Simulation summary

* magnesium lead tin sulfide MgPbSnS3 in P3m1, (11-20) surface plane, 4.0 Å slab: DFT (PBEsol) CBM depth below vacuum 2.86 eV
* ordered Si0.5Ge0.5, C diffusing interstitially, ordered zinc-blende, net charge 0: RPA+ on HSE06's orbitals migration energy for three-dimensional diffusion 0.79 eV
* NiAgZn6 in P4/mmm: DFT (r2SCAN) 400–700 nm absorption cross section per volume of a sphere in water in the small-particle limit 14 μm²/μm³, 700–1350 nm absorption cross section per volume of a sphere in water in the small-particle limit 3.7 μm²/μm³
* Y3Si3O10F in P21/c: DFT (r2SCAN) E_above_hull 0.0 meV atom⁻¹, E_coh 6.83 eV per atom, density 4.18 g/cm3
* yttrium titanium iridium germanide Y2TiIr3Ge4 in P-4m2: DFT (r2SCAN) density of states at the Fermi energy including spin-orbit interaction 0.55 per eV per atom
* NbPd14Zn intermetallic in P4/mmm: DFT (r2SCAN) free-carrier plasma energy without interband screening 3.99 eV, smallest principal Drude plasma energy ħω_p 3.57 eV, lowest volume plasmon energy Ep 8.29 eV, plasmonic quality factor −ε1/ε2 at 633 nm 0.58, solar absorptance of an opaque sample 30 %, T_lum (film thickness 10 nm) 17 %
* TmMg (110) [Pm-3m]/Ag3Sn (100) [Pmmn] interface: r2SCAN+rVV10 interfacial work of separation 2.25 J/m², shortest film–substrate distance 2.81 Å, Φ(TmMg) − Φ(Ag3Sn) -0.67 eV
* Ta2V3Mo4 intermetallic in C2/m: DFT (r2SCAN) ωp 5.19 eV, Fermi velocity vF (rms) 4.29 ×10⁵ m/s, bulk resistivity × electron mean free path 8.77 ×10⁻¹⁶ Ω m², minimum unscreened plasma frequency 4.90 eV, highest plasma frequency ωp in any direction 5.42 eV, resistivity scaling figure of merit ρλ for the best axis 8.31 ×10⁻¹⁶ Ω m²
* Pd6AuZn intermetallic in P4/mmm: DFT (r2SCAN) ⟨V_Bader⟩(Pd) 15.3 Å^3, ⟨V_Bader⟩(Au) 17.2 Å^3, ⟨V_Bader⟩(Zn) 11.1 Å^3
* Bi6HfO8(PO4)2 in C2, Hf on Bi's site, site 4c at 0.17 0.5 0.68: r2SCAN with HSE06 band edges (remark: further charges may be stable) photoluminescence linewidth at 300 K for recombination of a valence-band hole with the defect in charge state 0 0.70 eV
* InSn intermetallic in P4/mmm, pressurized to 4 GPa: optB88-vdW lowest zone-center optical phonon frequency (negative if imaginary) 25.14 cm-1
* europium vanadium oxide EuV2O6 in C2/m: hybrid DFT (HSE06) computed min. direct gap 0.25 eV
* dhcp La in P63/mmc: RPBE magnetic moment per atom 0.00 Bohr magnetons per atom
* Sc6Se2S3 in C2/m: DFT (r2SCAN) reflectance at 450 nm 49 %, reflectance at 550 nm 58 %, reflectance at 633 nm 60 %, reflectance at 650 nm 60 %
* CdI2-type SnSe2, biaxially strained by -1.5% in the (0001) plane: r2SCAN+D3(BJ) computed band gap 0.87 eV; vs experiment: unstrained SnSe2 (P-3m1): band gap = 1.2 eV (300 K, optical absorption)
* Zr4Ga5Al in P4/m: DFT (r2SCAN) optical dielectric constant (real part, 633 nm) 4.3, imaginary relative permittivity (2nk) at 633 nm 21
* hafnium zirconium indium boride Hf2ZrInB in P4/mmm: DFT (r2SCAN) per-atom electron population of the occupied In(5p) states 2.6, In 5p-band center vs. EF (occupied states) -2.27 eV, per-atom electron population of the occupied B(2p) states 2.6, B 2p-band center vs. EF (occupied states) -2.64 eV
* GeC in R3m: DFT (r2SCAN) ε(0) 10.6
* Ba3Ga2Bi4 intermetallic in C2/c: r2SCAN+rVV10 E_above_hull 78 meV atom⁻¹, E_coh 3.28 eV per atom, density 6.79 g/cm3, formation energy per atom including spin-orbit coupling -0.722 eV per atom
* MnGeTeO6 in P312: r2SCAN+U first-order pressure coefficient of the electronic gap -22.3 meV/GPa, computed band-gap deformation potential dE_g/d ln V 2.85 eV, computed volume deformation potential of the minimum direct band gap 2.94 eV, slope of ln(magnetic moment) vs. ln(volume) 0.05, inverse volume compressibility 128 GPa
* yttrium molybdenum oxide Y2Mo4O15 in P21/c, N_O center, 4e site, x = 0.26, y = 0.64, z = 0.38, in the growth limit that most favours the defect: r2SCAN with HSE06 band edges (remark: further charges may be stable) formation energy (EF = Eg/2) 4.28 eV
* CaRh2In2 intermetallic in P4/mbm, (201) surface plane, top layer Rh, then In: DFT (r2SCAN) tensile surface stress τ averaged over in-plane directions 2.3 N/m
* cubic diamond (C), Al_C–C_i: hybrid DFT (HSE06) (remark: another spin is within 0.1 eV) magnetic moment (q = -1) 0 μ_B
* wurtzite AlN, V_N center: hybrid DFT (HSE06) (1-/0) acceptor level above the valence band 4.78 eV, (1-/0) acceptor level below the conduction band 0.82 eV, (2-/1-) double acceptor level above the valence band 5.38 eV, (2-/1-) double acceptor level below the conduction band 0.22 eV